Simulation summary

NiIrF6 (space group R-3) by r2SCAN+U → Ni RMS displacement per axis at 298 K 0.085 angstrom, Ir RMS displacement per axis at 298 K 0.076 angstrom, F RMS displacement per axis at 298 K 0.109 angstrom
CaSb3V (space group Pbcm, #57) by r2SCAN+rVV10 → V/N 25 Å3/atom
Ni3AgN (space group Pm-3m), +3% biaxial strain in the (001) plane, other dimensions held by r²SCAN (remark: without LO-TO splitting) → highest Γ-point phonon frequency 536 1/cm
FePd5 (space group R32, #155) by EAM (force field) → single-crystal elastic constant C44 39.95 GPa, Poisson's ratio (Hill) 0.375, aggregate compressional wave velocity VP 4.825 km/s, S-wave velocity of the polycrystalline material 2.155 km/s, Debye temperature from elastic constants 298.1 K
BaSn (space group Cmcm, #63) by HSE06 + spin-orbit coupling → Seebeck coefficient S (undoped, DOS scattering, 300 K) 16 μV K⁻¹, Seebeck coefficient S (undoped, DOS scattering, 600 K) 37 μV K⁻¹, Seebeck coefficient S (undoped, DOS scattering, 900 K) 43 μV K⁻¹
SrPd4In2Ga (space group R-3m) by r²SCAN → In NQCC (absolute value) 203 MHz, highest-frequency In NQR line 33.8 MHz, zz component of the Ga electric-field-gradient tensor in its principal axis system -2.42 ×10²¹ V/m², EFG asymmetry parameter η at the Ga site 0.00, Ga NQCC (absolute value) 9.99 MHz, highest-frequency Ga NQR line 5.00 MHz
CuFSeSr (space group P4/nmm, #129), holes by HSE06 + spin-orbit coupling → maximum S²σ/τ at 300 K for abs(S) ≥ 100 μV/K 9.0 ×10¹⁰ W/(m K² s)
α-quartz GeO2 (space group P3121, #152), aluminum–nitrogen complex (Al_Ge–N_O) by r²SCAN → binding energy for Al_Ge^× + N_O^• ⇌ (Al_Ge–N_O)^• (> 0 is attractive) 1.48 eV, binding energy for Al_Ge^× + N_O^× ⇌ (Al_Ge–N_O)^× (> 0 is attractive) 0.87 eV, binding energy for Al_Ge′ + N_O^× ⇌ (Al_Ge–N_O)′ (> 0 is attractive) -0.36 eV, binding energy for Al_Ge′ + N_O′ ⇌ (Al_Ge–N_O)′′ (> 0 is attractive) -1.22 eV
GaLaZn (space group Ima2, #46) by MACE-MPA-0 (machine-learned potential) → minimum optical phonon frequency ω_min at the Γ point (imaginary modes negative) 47.49 1/cm
TiMn4Sn (space group F-43m) by r²SCAN → Ti-3d N(EF) per eV per Ti atom 1.13, Mn-3d N(EF) per eV per Mn atom 0.73, Sn-5s N(EF) per eV per Sn atom 0.041, Sn-5p N(EF) per eV per Sn atom 0.27
chalcopyrite CdGeP2 (space group I-42d), on the r2SCAN structure by G0W0 from PBE → calculated band gap Eg 1.4 eV [measured: band gap 1.7 eV (single crystal, absorption edge and electroreflectance)]
GaIr2La2 (space group Immm, #71) by r²SCAN → CIELAB lightness 73, a* 3, CIELAB b* -3, CIELAB chroma 5
LiMo16O56TcZn6 (space group P1, #1) by HSE06 → calculated band gap Eg 1.9 eV
N4Na2UZr (space group P2/m, #10) by r²SCAN → energy above the ground-state hull 0.0 meV atom⁻¹, cohesive energy 5.35 eV per atom, mass density 6.45 g/cc, formation energy per atom including spin-orbit coupling -1.323 eV per atom
As4Ca3Cu2Ni2 (space group P-3m1, #164) by r²SCAN → Ca-3d N(EF) per eV per Ca atom 0.19, Ni-3d N(EF) per eV per Ni atom 0.71, Cu-3d N(EF) per eV per Cu atom 0.11, As-4s N(EF) per eV per As atom 0.014, As-4p N(EF) per eV per As atom 0.34
Ru(10-11)/1L GaTe junction by r2SCAN+rVV10 → energy per unit area to separate the interface into unrelaxed slabs 1.40 J/m2, interfacial spacing 2.30 angstrom, work function Φ of the contact 5.09 eV, shift of the vacuum level caused by the 2D overlayer -0.814 eV
GeSc2 (space group Pnma, #62) by r²SCAN → net magnetic moment μ 0.0 μB/atom
GdSiTc (space group P4/nmm, #129) by r²SCAN → intraband plasma frequency 2.44 eV, rms band velocity at the Fermi level 2.96 ×10⁵ m/s, λ × ρ0 26.2 ×10⁻¹⁶ Ω m², minimum plasma energy ħω_p 0.54 eV, largest intraband plasma frequency 2.96 eV, ρλ along the most favorable axis 17.8 ×10⁻¹⁶ Ω m²
O4Sc5Y3 (space group C2, #5) by r²SCAN → mean Sc–neighbor distance (3 nearest neighbors) 2.271 angstrom, mean Y–neighbor distance (3 nearest neighbors) 2.353 angstrom
BeTe(001)/Pd interface by r²SCAN → γ_int -0.50 J/m2
Ni3Se4Tl2 (space group Fmmm, #69) by r2SCAN shifted to the HSE06 gap → calculated onset energy in excess of the band gap Eg 0.60 eV, direct absorption edge (α = 10 μm⁻¹) 1.70 eV, absorption coefficient at 589 nm from direct transitions 27 per μm, limiting efficiency of a 0.5-micrometre-thick solar cell based on the direct absorption spectrum 19.9 %
Ca4Sb3 (space group I-43d, #220) by r²SCAN → V/N 30 Å3/atom
Mg3NZn (space group Pm-3m, #221) by r²SCAN (remark: metallic, and in good metals electrons carry most of the heat) → PBEsol Wiedemann-Franz electronic thermal conductivity κel at 300 K 33 W/(m·K), Pugh ratio (K/G) 1.42, P-wave velocity VP 6.81 km/s, sound velocity vT (shear mode) 4.10 km/s, Debye-averaged speed of sound 4.54 km/s, θD 544 K, minimum lattice thermal conductivity 1.4 W/(m·K)
Rb2CaBr2I2 (space group I4/mmm) by SevenNet-0 (machine-learned potential) → single-crystal elastic constant C44 0.62 GPa, largest normal-mode wavenumber at the simulation cell's Brillouin-zone center 193.6 1/cm, Poisson's ratio (Hill) 0.377, aggregate compressional wave velocity VP 2.234 km/s, S-wave velocity of the polycrystalline material 0.993 km/s, Debye temperature from elastic constants 94.93 K